Simulation summary

PtPd3Te2Se6 (space group P1) by rev-vdW-DF2 -> volume 21.3 Å³/atom
C3H6N10O3 (space group P1), at 2 GPa by rVV10 -> volume 8.6 Å³/atom [measured: C3H6N10O3 (P1) at ambient pressure: volume 9.53 Å³/atom (296 K, diffraction)]
orthorhombic Pd₄Ag₅ (space group Immm, No. 71), under biaxial strain of -1.5% in the (100) plane by HSE06 -> volume 16.1 Å³/atom
triclinic CuNi₂Ge₄O₁₂ (space group P1̄, No. 2) by r²SCAN+U -> volume 11.3 Å³/atom
monoclinic K₂AlInO₄ (space group P2/m, No. 10) by r²SCAN+D3(BJ) -> volume 12.7 Å³/atom
monoclinic CaCeBr₆ (space group C2/m, No. 12) by r²SCAN+rVV10 -> volume 34.2 Å³/atom
trigonal BiPdSnO₆ (space group P3̄1c, No. 163) by r2SCAN -> volume 12.6 Å³/atom
Y2Cu2Ga (space group Cmmm) by PBEsol -> volume 19.3 Å³/atom
TaAs (space group I41md), +1% uniaxial strain along [001] by AM05 -> volume 17.1 Å³/atom
rhombohedral Zr₄SiN₅ (space group R3̄m, No. 166), at a pressure of 6 GPa by PBEsol -> volume 10.8 Å³/atom
Ba4Al7Ge16 (space group P-43n) by r2SCAN -> volume 23.7 Å³/atom
monoclinic Tl₃Mn₂ScSe₆ (space group C2/m, No. 12) by r2SCAN -> volume 24.7 Å³/atom
monoclinic NaTlNpCl₅ (space group C2/c, No. 15) by r²SCAN+U -> volume 33.0 Å³/atom
Ca2Mg6SnN6 (space group R-3) by r2SCAN -> volume 13.5 Å³/atom
rhombohedral La₂OCl (space group R3̄m, No. 166) by HSE06 -> volume 20.9 Å³/atom
monoclinic Na₂BiInSe₄ (space group P2/c, No. 13) by r2SCAN -> volume 25.4 Å³/atom
orthorhombic HfZr₂PtAu₂Al₃ (space group Amm2, No. 38), under biaxial strain of -4.5% in the (001) plane by PBEsol -> volume 17.1 Å³/atom
orthorhombic MgZrIn₂ (space group Cmmm, No. 65) by r2SCAN -> volume 22.0 Å³/atom
tetragonal Mg₂Cd₃ZnS₆ (space group P4̄m2, No. 115) by vdW-DF3-opt1 -> volume 23.1 Å³/atom
monoclinic MgCoF₆ (space group C2/m, No. 12) by r²SCAN+U -> volume 11.9 Å³/atom
CsCd2BO3Cl2 (space group R32) by r2SCAN -> volume 27.0 Å³/atom
NaInSi2O6 (space group C2/c) by HSE06 -> volume 11.7 Å³/atom [measured: volume 11.59 Å³/atom (diffraction)]
hexagonal Hf₂NiAl₃ (space group P6₃/mmc, No. 194) by r2SCAN -> volume 16.1 Å³/atom
1T-niobium diselenide by LDA -> volume 20.5 Å³/atom [measured: NbSe2 (P-6m2): volume 22.24 Å³/atom (diffraction)]